First-principles data

| crystal | symmetry | case | theory | remark | result | measured |
|---|---|---|---|---|---|---|
| β-Be<sub>3</sub>N<sub>2</sub> | - | - | r²SCAN+rVV10 | - | net spin moment 0.0 μB/atom | - |
| monoclinic Cu<sub>2</sub>AsPO<sub>7</sub> | Cm | - | r2SCAN meta-GGA | - | shear elastic modulus 46.5 GPa; Young's modulus of elasticity 120 GPa; Poisson coefficient 0.29; ρ<sub>calc</sub> 4.49 g/cm³; K 78.2 GPa; universal anisotropy 2.4 | - |
| SiGe(110) (F-43m) with a Rb2PtCl6(110) (Fm-3m) overlayer | - | - | r²SCAN+rVV10 with HSE06 band edges | - | VBO (Rb<sub>2</sub>PtCl<sub>6</sub> relative to SiGe) -1.85 eV; CBO (Rb<sub>2</sub>PtCl<sub>6</sub> relative to SiGe) 0.154 eV | - |
| orthorhombic zirconium palladium silicide (ZrPdSi) | Pnma | - | r2SCAN meta-GGA | - | ρ<sub>calc</sub> 7.61 g/cm³; ΔE vs. competing phases -110 meV/atom; E<sub>coh</sub> 5.86 eV atom⁻¹; DOS at the Fermi level 0.07 per eV per atom | - |
| orthorhombic Cu<sub>2</sub>ZnGeSe<sub>2</sub>S<sub>2</sub> | Fmm2 | - | r2SCAN meta-GGA | - | centroid of the Cu-projected phonon DOS 122 cm^-1; centroid of the Zn-projected phonon DOS 139 cm^-1; centroid of the Ge-projected phonon DOS 196 cm^-1; centroid of the Se-projected phonon DOS 163 cm^-1; centroid of the S-projected phonon DOS 270 cm^-1 | - |
| tetragonal InPaGe<sub>2</sub>O<sub>8</sub> | I-4m2 | - | r²SCAN shifted to the HSE06 gap | - | direct optical absorption onset E<sub>onset</sub> at 1 μm⁻¹ 4.82 eV; theoretical absorption threshold measured from the band-gap energy 0.10 eV; direct optical absorption onset E<sub>onset</sub> at 10 μm⁻¹ 4.89 eV; α<sub>direct</sub> at λ = 589 nm 0.00 per μm; ideal PCE at 0.5 μm absorber thickness (direct transitions only) 0.0 % | - |
| monoclinic Mg<sub>6</sub>SeS<sub>5</sub> | C2/m | fluorine dopant on a sulfur site, Wyck. 4h, x/a = 0, y/b = 0.17, z/c = 0.5, allowed chemical potentials that minimize the defect's E<sub>f</sub> | r²SCAN with HSE06 band edges | further charges may be stable | formation energy E<sub>f</sub> of the defect with charge +1 for a Fermi level at the top of the valence band -1.53 eV; formation energy E<sub>f</sub> of the defect with charge -1 for a Fermi level at the top of the valence band 5.49 eV | - |
| rhombohedral sodium manganese chromium sulfide (Na<sub>3</sub>Mn<sub>3</sub>CrS<sub>8</sub>) | R-3m | - | r2SCAN meta-GGA | - | local magnetic moment on Mn 3.61 Bohr magnetons; local magnetic moment on Cr 2.75 Bohr magnetons | - |
| c-BAs | - | - | r2SCAN meta-GGA | - | cell volume per atom 14 Å3/atom | volume 13.63 Å³/atom (diffraction) |
| pyrite-type GeN2 | Pa-3 | Mg substituting for Ge, 25% Mg | DFT (PBEsol) | doubtful | total spin magnetic moment of the cell 0.428 Bohr magnetons; largest local spin magnetic moment μ<sub>spin</sub> 0.029 Bohr magnetons | - |
| Ba2IrN | P4/mmm | - | r²SCAN+rVV10 | - | average interband ε₂ between 800 and 2500 nm 11 | - |
| monoclinic rubidium bismuth bromide (Rb<sub>3</sub>Bi<sub>2</sub>Br<sub>9</sub>) | P2<sub>1</sub>/c | - | r²SCAN+rVV10 | - | m<sub>e</sub>* (DOS) 0.97 m₀; effective conduction band density of states (300 K) 2.4e+19 cm^-3; energy separation to the next conduction band 0.00 eV; valence-band hole effective mass 2.0 m₀; DOS effective mass m*<sub>DOS</sub> (holes) 3.0 m₀; effective density of states for holes at T = 300 K 1.3e+20 cm^-3 | - |
| YBO3 | Cmcm | holes | r²SCAN + SOC | - | highest power factor normalised by the relaxation time at 300 K 19 ×10¹⁰ W/(m K² s); highest power factor normalised by the relaxation time at 600 K 31 ×10¹⁰ W/(m K² s); highest power factor normalised by the relaxation time at 900 K 35 ×10¹⁰ W/(m K² s) | - |
| monoclinic Zn<sub>2</sub>Mn(PO<sub>4</sub>)<sub>2</sub> | P2<sub>1</sub>/c | - | HSE06 hybrid DFT | - | theoretical min. direct gap 4.47 eV | - |
| P63/mmc Mo2GaC(0001) on Fm-3m SrO(100) | - | - | r²SCAN+rVV10 | this method failed a lab check: work of separation | work of separation 1.10 J/m2 | - |
| BaGaSnH | P3m1 | holes | r²SCAN + SOC | The undoped crystal's own electrons and holes change the coefficient by 10 μV/K or more up to 10¹⁸ per cm³ at 600 K and up to 10¹⁹ at 900 K, and the second set's often at heavier doping and lower temperature too. Those values hang on the gap, and on giving electrons and holes the same relaxation time. r2SCAN usually makes a gap too narrow. HSE06 gives these bands a gap of 0.69 eV | 900 K Seebeck coefficient when doped to 1e+18 carriers per cubic centimeter 39 μV/K; 900 K Seebeck coefficient when doped to 1e+19 carriers per cubic centimeter 291 μV/K; 900 K Seebeck coefficient when doped to 1e+20 carriers per cubic centimeter 168 μV/K; 900 K Seebeck coefficient when doped to 1e+21 carriers per cubic centimeter 94 μV/K | - |
| hexagonal zirconium tantalum germanide (Zr<sub>3</sub>Ta<sub>2</sub>Ge<sub>3</sub>) | P6<sub>3</sub>/mcm | - | r²SCAN+D3(BJ)-ATM+SOC | - | near-Fermi-level density of states (DOS, window half-width ≈ 0.4 eV) 0.525 states/eV per atom | - |
| tetragonal MgCrSi<sub>4</sub>O<sub>10</sub> | P4/ncc | - | r²SCAN+U | has imaginary modes | wavenumber of the most imaginary phonon mode -52 cm^-1; ω<sub>max</sub> 1293 cm^-1 | - |
| Y4O4S3 | Amm2 | - | r2SCAN meta-GGA | - | rms displacement u<sub>rms</sub> of S along [100] at T = 298 K 0.111 Å; rms displacement of S along the b axis at 298 K 0.090 Å; rms displacement of S along c at 298 K 0.084 Å | - |
| natrite (Na<sub>2</sub>CO<sub>3</sub>) | - | negative charge carriers (e⁻) | HSE06 + SOC | - | highest power factor normalised by the relaxation time at 300 K 3.3 ×10¹⁰ W/(m K² s); highest power factor normalised by the relaxation time at 600 K 9.1 ×10¹⁰ W/(m K² s); highest power factor normalised by the relaxation time at 900 K 16 ×10¹⁰ W/(m K² s) | - |
| tetragonal MgIn<sub>2</sub>GeN<sub>4</sub> | I-42m | - | r2SCAN meta-GGA | - | effective mass of holes in the a–b plane 1.2 m₀; hole effective mass along c 1.2 m₀ | - |
| CaCu2AlS4 | I-42m | neutral S-on-Al antisite, 32-atom cell | r²SCAN+D3(BJ)-ATM | - | near-Fermi-level density of states (DOS, window half-width ≈ 0.4 eV) 0.291 states/eV per atom | - |
| Y2MgS3 | I4/mmm | - | r2SCAN meta-GGA | - | ħω_p 4.01 eV; root-mean-square Fermi velocity 7.01 ×10⁵ m/s; ρλ 22.2 ×10⁻¹⁶ Ω m²; ħω_p,min 0.84 eV; ω<sub>p</sub>,max 4.88 eV; ρλ product along the best axis 15.1 ×10⁻¹⁶ Ω m² | - |
| CaVO2 | R-3m | - | HSE06 hybrid DFT | not the ground state | net spin moment 0.8 μB/atom | - |
| monoclinic Np(PO<sub>4</sub>)F | P2<sub>1</sub>/c | - | r2SCAN meta-GGA | - | centroid of the Np-projected phonon DOS 131 cm^-1; centroid of the P-projected phonon DOS 644 cm^-1; centroid of the O-projected phonon DOS 489 cm^-1; centroid of the F-projected phonon DOS 245 cm^-1 | - |
| orthorhombic bismuth copper selenide (BiCu<sub>3</sub>Se<sub>4</sub>) | Pmn2<sub>1</sub> | - | r2SCAN meta-GGA | - | ΔH<sub>f</sub> -0.2 eV atom⁻¹ | - |
| monoclinic manganese boride (MnB<sub>4</sub>) | P2<sub>1</sub>/c | - | r²SCAN+D3 | - | ΔH<sub>f</sub> -0.3 eV atom⁻¹ | - |
| BaCd2S3 | Cmc21 | - | r²SCAN+rVV10 | - | distance to the convex hull 97 meV/atom; E<sub>coh</sub> 3.62 eV atom⁻¹; ρ<sub>calc</sub> 4.34 g/cm³ | - |
| GaMoO4 | I41md | - | r²SCAN+DMFT at 600 K | - | proportion of states on the magnetic ions at the poorer edge of the DMFT band gap, defined as 0 if the gap is absent or set by a broad band 76 % | - |
| orthorhombic GaOBr | Pca2<sub>1</sub> | - | HSE06+D3 | - | theoretical band-gap energy 3.3 eV | - |
| BaCaMgBi2 | Cmc21 | at 300 K | r²SCAN+rVV10 | - | intragranular κ<sub>lat</sub> along the a axis (grain size 100 nm) 1.8 W/mK; lattice thermal conductivity along the b axis within a single 100 nm grain 1.2 W/mK; c-axis lattice thermal conductivity of a single 100 nm grain 1.1 W/mK | - |
| tetragonal Au-Be compound Au<sub>4</sub>Be<sub>3</sub> | P4/mmm | - | r2SCAN meta-GGA | - | ρ<sub>calc</sub> 13.82 g/cm³; E<sub>coh</sub> 3.67 eV atom⁻¹; DOS at the Fermi level 0.236 per eV per atom | - |